First-principles data

crystal; symmetry; method; result; measured
NbCuO3; C2/m, no. 12; HSE; "clamped-ion dielectric permittivity ε(∞) 4.77; optical refractive index 2.18; birefringence 0.167; reflectivity below the band gap 0.138; α_e 9.14 Å³ per formula unit"; -
boron nitride (BN); F-43m, no. 216; HSE; "clamped-ion dielectric permittivity ε(∞) 4.41; optical refractive index 2.10; birefringence 0.000; reflectivity below the band gap 0.126; α_e 1.49 Å³ per formula unit"; "electronic permittivity = 4.46, refractive index = 2.117 (zincblende, visible range); BN (hexagonal layered (hBN), P63/mmc): size of the birefringence = 0.9 (single crystal, at 250 nm, optically negative, imaging spectroscopic ellipsometry)"
half-Heusler BiPdSc; -; HSE; "clamped-ion dielectric permittivity ε(∞) 20.5; optical refractive index 4.53; birefringence 0.000; reflectivity below the band gap 0.407; α_e 14.0 Å³ per formula unit"; -
MgSrAsF; P4/nmm, no. 129; r²SCAN; "clamped-ion dielectric permittivity ε(∞) 5.51; ionic contribution to the dielectric constant 8.58; optical refractive index 2.35; birefringence 0.370; reflectivity below the band gap 0.162; α_e 11.9 Å³ per formula unit"; -
monoclinic barium disilicate; -; HSE; "clamped-ion dielectric permittivity ε(∞) 2.55; optical refractive index 1.60; birefringence 0.025; reflectivity below the band gap 0.053; α_e 9.93 Å³ per formula unit"; BaSi2O5 (amorphous): refractive index = 1.608 (at 589 nm, glass)
SrAl2(PO4)2F2; P212121; r²SCAN; "clamped-ion dielectric permittivity ε(∞) 2.55; ionic contribution to the dielectric constant 5.37; optical refractive index 1.60; birefringence 0.029; reflectivity below the band gap 0.053; α_e 13.9 Å³ per formula unit"; -
alpha-dilanthanum trisulfide; -; HSE; "clamped-ion dielectric permittivity ε(∞) 6.49; optical refractive index 2.55; birefringence 0.035; reflectivity below the band gap 0.190; α_e 19.3 Å³ per formula unit"; La2S3 (γ, Th3P4-defect structure, I-43d): electronic permittivity = 7, refractive index = 2.8 (at 550 nm)
NbTbBa2O6; I4/m, no. 87; r²SCAN; clamped-ion dielectric permittivity ε(∞) 4.45; -